Reported measurements

[measured] SiO2 (C2/m, 72 atoms per cell, 30 K, diffraction): cell volume = 1409 Å³
[measured] NaCa4B3O9 (Ama2, Z = 4, 295 K, diffraction): cell volume = 781.7 Å³
[measured] Gd3Sc2Ga3O12 (cubic garnet, Ia-3d, 160 atoms per cell, single crystal): cell volume = 1986 Å³
[measured] Ta (bcc, Im-3m, 2 atoms per cell, 298 K): cell volume = 35.94 Å³
[measured] NiO (rock-salt, Fm-3m, Z = 4, paramagnetic phase, approximate): cell volume = 72.51 Å³
[measured] LiH4SNO4 (Pca21, Z = 8, 120 K, diffraction): cell volume = 858 Å³
[measured] La2PdO4 (I4/mmm, 14 atoms per cell, powder): cell volume = 207.5 Å³
[measured] ZrO2 (Fm-3m, Z = 4, diffraction): cell volume = 131.9 Å³
[measured] Ba3MnTi2O9 (hexagonal BaTiO3 type, P63/mmc, Z = 2): cell volume = 402.3 Å³
[measured] MgNi2Sb (Fm-3m, 16 atoms per cell, diffraction): cell volume = 221.4 Å³
[measured] C7H3N2O6Rb (C2/c, Z = 4, 293 K, diffraction): cell volume = 968.4 Å³
[measured] CeP3H8O7 (P-1, Z = 2, diffraction): cell volume = 443.8 Å³
[measured] CaAl2Si2H4O10 (Pnma, 76 atoms per cell, 233 K, diffraction): cell volume = 673.5 Å³
[measured] CeTl5Ni2N12O24 (Pn-3, Z = 2, diffraction): cell volume = 1174 Å³
[measured] NaH2ClO5 (C2/c, 72 atoms per cell, diffraction): cell volume = 889.8 Å³
[measured] HfV2Ga4 (I4/mmm, 14 atoms per cell): cell volume = 214.7 Å³
[measured] Ca14Si19 (R-3c, hexagonal axes, Z = 6): cell volume = 4470 Å³
[measured] YFeO3 (orthorhombic perovskite, Pnma, 20 atoms per cell, Pbnm setting): cell volume = 224.7 Å³
[measured] La5Ge3 (hexagonal, P63/mcm, Z = 2): cell volume = 472.8 Å³
[measured] MnO (rocksalt, Fm-3m, Z = 4): cell volume = 85.18 Å³
[measured] U3Si2 (P4/mbm, Z = 2, powder, X-ray diffraction): cell volume = 208.7 Å³
[measured] PrVO3 (orthorhombic distorted perovskite, Pnma, 20 atoms per cell, 300 K, Pbnm setting): cell volume = 237.5 Å³
[measured] TmOBr (P4/nmm, 6 atoms per cell): cell volume = 120.1 Å³
[measured] NaAlSiO4 (nepheline type, P63, Z = 8): cell volume = 728 Å³